Calculated properties

formula & space group & case & functional & calculated band gap [eV] & experiment \\
\hline
AgVO2(IO3)2 & Pccn & - & DFT (PBE) & 1.30 & - \\
ZrMo3S6Te2 & P3m1, #156 & - & HSE12s & 0.00 & - \\
Mg2Co12As7 & P-6, #174 & - & DFT (r2SCAN) & 0.00 & - \\
delafossite TlYbSe2 & - & - & hybrid DFT (HSE06) & 0.56 & - \\
TlBa2Cu2CmO7 & Pmm2, #25 & - & DFT (r2SCAN) & 0.19 & - \\
Co2ZrAl & Fm-3m, #225 & - & DFT (r2SCAN) & 0.00 & - \\
Ti4Co & I4/m & - & hybrid DFT (HSE06) & 0.00 & - \\
ordered AlP0.5Sb0.5 & P-4m2, #115 & +2% (110) biaxial strain & DFT (r2SCAN) & 0.82 & - \\
CsCaInO3 & Cmcm, #63 & - & DFT (r2SCAN) & 2.75 & - \\
K5AgP2 & P63/mmc & - & hybrid DFT (HSE06) & 1.19 & - \\
sodium hexafluoroaluminate & P21/c, #14 & - & hybrid DFT (HSE06) & 9.53 & - \\
Sr2B6O11 & P2/c, #13 & - & r²SCAN+rVV10 & 5.47 & - \\
Ca2YPtO6 & P21/c, #14 & - & hybrid DFT (HSE06) & 0.66 & - \\
Ca18HfSn11O42 & P1, #1 & - & DFT (r2SCAN) & 3.62 & - \\
Sc4NBrCl4 & C2/m, #12 & - & hybrid DFT (HSE06) & 0.00 & - \\
C3H18ClLaNO13P3 & Cc, #9 & - & hybrid DFT (HSE06) & 7.36 & - \\
Zn2NpO2(PO4)2 & C2/m, #12 & - & r²SCAN+U & 1.88 & - \\
KSrCO3F & P-6m2, #187 & -3% (0001) biaxial strain & GLLB-SC & 8.78 & unstrained KSrCO3F (P-6m2): optical gap = 6.36 eV (single crystal, UV transmission cut-off wavelength) \\
Ga2HfCl4F2 & C2/m, #12 & - & hybrid DFT (HSE06) & 4.25 & - \\
V6WSi & Pm-3 & - & DFT (r2SCAN) & 0.00 & - \\
C14H12N2O2 & P21/c, #14 & - & hybrid DFT (HSE06) & 2.83 & - \\
alpha-tungsten hexachloride & - & 8 GPa & GLLB-SC & 2.15 & - \\
Rb2YNpO6 & Fm-3m, #225 & - & DFT (r2SCAN) & 1.38 & - \\
MgZr2Rh & P4mm, #99 & - & hybrid DFT (HSE06) & 0.00 & - \\
RbTe & Pbam, #55 & - & revPBE0 & 2.37 & - \\
MgBe3Se4 & P-43m, #215 & - & mBEEF & 3.58 & - \\
In6Se7 & P21/m & - & hybrid DFT (HSE06) & 0.31 & band gap = 0.34 eV (monoclinic, In6Te7 type, indirect) \\
Sc2PuS4 & Cmcm, #63 & - & hybrid DFT (HSE06) & 0.00 & - \\
Ga3N2Sb & Cm, #8 & - & mBEEF & 0.00 & - \\
Sr4Pt2Pd & R-3m, #166 & - & DFT (LDA) & 0.00 & - \\
NbMo2CrN4 & P3m1, #156 & P3m1 ordered phase, 9% dissimilar pairs & DFT (LDA) & 0.00 & - \\
Zr2RuVN4 & P3m1 & on the lattice of Zr2NbVN4 & PBEsol+DMFT & 0.00 & - \\